First-principles data

V8Cr [I4/mmm] / r2SCAN / worst-axis resistivity scaling figure of merit ρ0 × λ 10.5 ×10⁻¹⁶ Ω m²
Mg₂SnSiAs₄ [I4̄, #82], C_As, under the most favorable growth conditions for the defect / r²SCAN+rVV10 with HSE06 band edges (remark: further charges may be stable) / formation energy at the VBM for charge state 0 3.42 eV / formation energy at the VBM for charge state -1 3.60 eV
CsCrAs₂O₇ [P2₁/c, #14] / HSE06 / highest Cr on-site moment magnitude within atom-centered spheres 2.45 Bohr magnetons
Cu₆PtO₈ (copper platinum oxide) [Immm, #71] / r2SCAN / net magnetization 0.13 μB/atom
La₄SiSb₂ [I4̄2d, #122] / r²SCAN+rVV10 / bulk modulus B0 51 GPa
Al₅₀N₅₀ glass, Ta_Al, site-averaged / HSE06 (remark: this method missed its lab check in oxides; a learned potential made the glass; only 3 of 6 sites gave a value) / vertical trap level above the valence band edge for q = -1 → 0 2.25 eV / E_CBM − ε_vert(-1→0) 1.24 eV
Ba₂Pd₆ZnSn intermetallic [C2/m, #12] / r2SCAN / Ba 5p orbital occupancy per atom 6.0 / occupied Ba 5p band centre relative to EF -13.46 eV / Pd 4d orbital occupancy per atom 9.5 / occupied Pd 4d band centre relative to EF -2.59 eV / Zn 3d orbital occupancy per atom 10 / occupied Zn 3d band centre relative to EF -7.07 eV
Al₃O₃N [R3̄m, #166], for T = 300 K / r2SCAN / κL along a 40 W/m-K / κL,b 40 W/m-K / κL along c 46 W/m-K
La₂Ni₂Zn₁₅ intermetallic [R3̄m, #166] / r2SCAN / worst-axis resistivity scaling figure of merit ρ0 × λ 22.1 ×10⁻¹⁶ Ω m²
zinc-blende SnGe / r2SCAN / net magnetization 0.00 μB/atom
BaCa₂LaCo intermetallic [P4/mmm, #123] / r2SCAN (remark: metallic, and in good metals electrons carry most of the heat) / bulk modulus divided by modulus of rigidity 1.38 / longitudinal wave speed cL 3.44 km/s / transverse speed of sound 2.09 km/s / Debye-averaged speed of sound 2.31 km/s / Debye temperature 206 K / theoretical minimum κL 0.38 W/m-K
Sc₃CSb [Pm3̄m, #221] / r2SCAN / Raman scattering efficiency S of the strongest mode 0 ×10⁻⁹ per cm per sr / combined scattering efficiency of all Raman-active modes 0 ×10⁻⁹ per cm per sr
CaIrAs (calcium iridium arsenide) [Cmcm, #63] / r2SCAN / volume per atom 19.0 Å3/atom
MnFeIn2 [P4/mmm] / PBEsol / lattice parameter a 4.073 Å / lattice constant c 3.907 Å / ρ_calc 8.723 g/cc / mean nearest-neighbour (NN) spacing 2.822 Å / mean bond length at the In site for 12-fold coordination 2.841 Å
CuInZrSe₃ (copper indium zirconium selenide) [Cmcm, #63], Zr_Cu / r²SCAN with HSE06 band edges (remark: further charges may be stable) / ZPL for capture of a valence-band hole (initial charge state +2) 0.55 eV / dFC (hole capture, initial charge state +2) 0.28 eV / mean phonon energy of the q → q + 1 hole-capture transition with q = +2 26 meV / ΔEb (classical, nonradiative hole capture, q = +2) 0.07 eV
rhombohedral antimony(III) telluride / r²SCAN+D3 (remark: of the electrons alone, at long wavelengths) / optical index n 6.19 / birefringence 1.64; vs lab value: refractive index = 9 (trigonal)
Sm₃TiSb₅ (samarium titanium antimonide) [P6₃/mcm, #193] / r²SCAN+rVV10 / unscreened plasma frequency 3.28 eV / vF,rms 5.42 ×10⁵ m/s / product of electrical resistivity ρ and carrier mean free path λ 30.0 ×10⁻¹⁶ Ω m² / smallest principal plasma frequency 2.09 eV / largest intraband plasma frequency 4.85 eV / figure of merit ρλ along the optimal transport axis 16.3 ×10⁻¹⁶ Ω m²
TaNO [I4₁md, #109], biaxially strained by -4.5% in the (001) plane / LC-ωPBE / calculated smallest direct gap 8.655 eV / energy difference ΔE with respect to the unstrained lattice 60.34 meV atom⁻¹ / half-trace of the in-plane stress tensor (compression negative) -15.48 GPa; vs lab value: unstrained TaNO (C2/m): smallest direct gap = 2.59 eV (powder, optical)
Ga(OH)2F [P212121] / r2SCAN / electron effective mass for density of states calculations 0.42 mₑ / m*_DOS,h 10.73 mₑ / closest approach in energy of the next band to the lowest conduction band in the vicinity of the CBM 2.42 eV / minimum directional electron effective mass 0.42 mₑ / heaviest principal electron mass 0.43 mₑ / absolute CBM offset between spin channels 0.00 eV
Ti₃Co₂Al intermetallic [P4/mmm, #123] / r2SCAN / optical reflectivity R at 450 nm 52 % / optical reflectivity R at 550 nm 51 % / optical reflectivity R at 633 nm 51 % / optical reflectivity R at 650 nm 51 %
C14H8N2O4 [Pc] / r²SCAN+rVV10 / elastic stiffness C44 1.9 GPa / elastic stiffness C55 6.0 GPa / elastic stiffness C66 3.6 GPa / elastic stiffness C15 -1.7 GPa / elastic stiffness C25 -0.4 GPa / elastic stiffness C35 2.2 GPa
P63/mmc Zn(0001) on Pnma Sn2S3(001) / r²SCAN+rVV10 / shortest nearest-neighbour distance across the interface 2.40 Å / interface dipole Δ -0.44 eV
Hg2GeTe2Se2 [C2], (121) surface / r²SCAN+rVV10 / E_surf 0.42 J/m2
Ba3Mg2Cu2P4 [P-3m1] / HSE06+SOC / intrinsic σ/τ along the a axis at 600 K 0.013 ×10¹⁸ per Ω m s / intrinsic σ/τ along the a axis at 900 K 0.22 ×10¹⁸ per Ω m s
CaIrRuGe₂ (calcium iridium ruthenium germanide) [I4̄m2, #119] / LDA / lowest zone-center optical phonon frequency (negative if imaginary) 118.7 1/cm
NaLiZrF6 [P312], on the lattice of NaLiTiF6 / OFR2 (remark: doubtful) / conduction-band effective mass 5.35 mₑ
MnPd₂Au₆ intermetallic [C2/m, #12] / r2SCAN / density of states at the Fermi energy including spin-orbit interaction 0.29 per eV per atom
ZrAu3 [Pmmn] / r²SCAN+SOC / ΔEf -0.58 eV per atom
Mg₃HgS₄ (magnesium mercury sulfide) [Cmmm, #65] / PET-OMat-S (machine-learned potential) / lowest zone-center optical phonon frequency (negative if imaginary) 59.96 1/cm
Pr₅C₂Br₉ [P2₁/c, #14] / r²SCAN+rVV10 / volume per atom 29.9 Å3/atom; vs lab value: volume = 29.50 Å³/atom (diffraction)
YMnCo4 [P-6m2] / r2SCAN / ΔEf -0.13 eV per atom
Ba₂CdSb₂ (barium cadmium antimonide) [Ibam, #72], Cd_Ba⁰, supercell of 30 atoms / r2SCAN / calculated largest energy gap near the Fermi level 0.417 eV / calculated occupied-unoccupied gap 0.417 eV